First-principles data

trigonal Al4N2AsSb (P3m1) (at 10 gigapascals) was studied in DFT (PBEsol), where its volume equals 14.5 Å³ per atom.
Nb5Ir4Ga (P4/mmm) was studied in DFT (r2SCAN), where its volume equals 15.9 Å³ per atom.
Within DFT (r2SCAN), cubic mercury cobalt sulfide (HgCo2S4) (Fd-3m) is found to have a volume of 17.1 Å³ per atom.
orthorhombic barium europium cobalt oxide (BaEu2CoO5) (Immm) was studied in r²SCAN+U, where its volume equals 14.3 Å³ per atom.
Within DFT (PBEsol), InSnF5 (Immm) (+1.5% biaxial strain in the (001) plane) is found to have a volume of 20.9 Å³ per atom.
Measurements on AlSb (F-43m) find a volume of 28.86 Å³/atom (diffraction). hexagonal aluminum antimonide (AlSb) (P6_3/mmc) was studied in DFT (r2SCAN), where its volume equals 23.4 Å³ per atom.
Within DFT (r2SCAN), PdAgGa3 (C2/m) is found to have a volume of 17.1 Å³ per atom.
Within SevenNet-0 (machine-learned potential), tetragonal intermetallic ZrPd6Bi (P4/mmm) is found to have a volume of 17.3 Å³ per atom.
Within r²SCAN+U, Rb3Ba2NpO6 (C2/m) is found to have a volume of 20.4 Å³ per atom.
Within DFT (r2SCAN), hexagonal zirconium copper gallium carbide (Zr4CuGaC2) (P-6m2) is found to have a volume of 16.4 Å³ per atom.
Within r²SCAN+U, rhombohedral NiIn2GeO6 (R3) is found to have a volume of 11.1 Å³ per atom.
Within DFT (PBEsol), rhombohedral sodium gadolinium selenide (NaGdSe2) (R-3m) (-0.8% equibiaxial strain in (0001)) is found to have a volume of 25.2 Å³ per atom.